| crystal | space group | case | functional | remark | result | experiment |
|---|---|---|---|---|---|---|
| ThS | Fm-3m | - | r2SCAN | - | plasma energy in r2SCAN 5.83 eV; resistivity at 300 K of a square wire 8 nm wide in r2SCAN 21.3 μΩ cm; phonon-limited resistivity at 77 K by Ziman's formula in r2SCAN 2.26 μΩ cm; rise of the phonon-limited resistivity with temperature at 300 K in r2SCAN 0.35 % per K; Drude lifetime of the electrons at 300 K in r2SCAN 12.6 fs; ratio of the highest to the lowest resistivity by direction in r2SCAN 1 | - |
| rock-salt InSe | - | - | r2SCAN | - | least plasma energy over polarisations 6.53 eV; share of sunlight that a flat surface absorbs 37 % | - |
| Na₅Co₂F₁₂ | P1̄ | - | r2SCAN+U | the magnetic order is undecided | largest atomic moment 3.13 μB; magnetisation 0.15 T; lead of parallel spins over the best other order -1 meV per magnetic atom | - |
| RbCo₂F₆ | P4/nmm | - | r2SCAN+U | - | density 4.11 g/cm³; energy above competing phases 64 meV/atom | - |
| HfMoCO | P3m1 | - | r2SCAN | - | density of states within about 0.2 eV of the Fermi level 0.353 states/eV per atom; mean Fermi velocity 2.281 10⁵ m/s | - |
| MgGeN₂ | P3m1 | biaxially strained by -0.75% in the (0001) plane | PBEsol on HSE06 bands + spin-orbit coupling | - | electron mobility at 300 K (mean over directions) 580.5 cm²/(V s); electron mobility at 300 K (in the strained plane, on average) 626.3 cm²/(V s); electron mobility at 300 K (normal to the strained plane) 489.1 cm²/(V s) | - |
| KAuPo | P63/mmc | - | r2SCAN | - | volume 33.8 Å³/atom | - |
| ordered Cs₀.₅Rb₀.₅Cl₀.₅I₀.₅ | P4mm | - | GW (G₀W₀@LDA) | - | calculated smallest direct gap 6.356 eV | - |
| Pd₂GaSb | P6̄m2 | wavelength: 633, thickness: 10 | r2SCAN, for the best-conducting or the mean polarisation | - | energy of the lowest plasmon for the best-conducting or the mean polarisation 15.87 eV | - |
| SrB₂S₄ | Cc | - | LDA | - | density 2.80 g/cm³ | - |
| SrS₇O₂₂ | P1 | - | r2SCAN+rVV10 | - | lowest optical vibration 22 cm⁻¹; highest vibration at Γ, with the longitudinal shift 1519 cm⁻¹; total width of the hyperbolic ranges 490 cm⁻¹; lowest polar vibration 101 cm⁻¹ | - |
| CsF | P6₃/mmc | - | r2SCAN | - | highest vibration at Γ, without the longitudinal shift 235 cm⁻¹; strongest Raman line between 120 and 400 cm⁻¹ 132 cm⁻¹; scattering efficiency of the strongest Raman line between 120 and 400 cm⁻¹ 14.6 10⁻⁹ per cm and steradian; scattering efficiency of all the Raman lines between 120 and 400 cm⁻¹, longitudinal ones aside 14.6 10⁻⁹ per cm and steradian; share of the strongest Raman line between 120 and 400 cm⁻¹ in the spectrum's area 100 % | CsF (Fm-3m): highest zone-centre phonon = 127 cm⁻¹ (film, far-infrared transmission) |
| Na₅InS₄ | I222 | - | HSE06 | - | calculated least direct gap 3.15 eV | - |
| Ra₂Ba₂P₂O | I4/mmm | - | r2SCAN+rVV10 | - | magnetic moment 0.00 μB/atom | - |
| ordered ZrI₀.₅Br₁.₅ | Pmn2₁ | - | r2SCAN+rVV10 | - | density 5.48 g/cm³; energy above competing phases 16 meV/atom; cohesive energy 4.36 eV/atom | - |
| Rh₂ZnH₂ | I4/mmm | - | r2SCAN | - | volume 9.1 Å³/atom | - |
| ThPtSn | F4̄3m | - | r2SCAN+rVV10 | - | density 11.65 g/cm³; energy above competing phases -91 meV/atom; cohesive energy 6.42 eV/atom | - |
| Bi₂MnO₃F₃ | Pc | - | r2SCAN+rVV10 | - | formation energy -2.16 eV/atom | - |
| ordered TlI₁.₅Br₀.₅ | C2/m | - | DD-RSH-CAM with spin-orbit coupling | - | calculated band gap 2.05 eV | - |
| Sr₂ThS₃ | C2/m | - | r2SCAN | - | least plasma energy over polarisations 3.23 eV; share of sunlight that a flat surface absorbs 55 %; transmittance of daylight through a film 200 nm thick 4 % | - |
| chalcopyrite-type LiPN₂ | - | uniaxial [100] strain of +1% | PBEsol | - | volume 9.3 Å³/atom | unstrained LiPN2 (I-42d): volume = 9.31 Å³/atom (diffraction) |
| rock-salt SrS | - | biaxially strained by +3.6% in the (001) plane | GW (G₀W₀@LDA) | - | calculated band gap 4.09 eV | unstrained SrS (Fm-3m): band gap = 4.1 eV |
| CdP₂SnS₆ | R3̄ | 2D form, N = 3 layers | rev-vdW-DF2 | - | cleavage energy 0.27 J/m2 | - |
| HfWC | P3m1 | - | r2SCAN | without LO-TO splitting | highest zone-center phonon 651 cm-1 | - |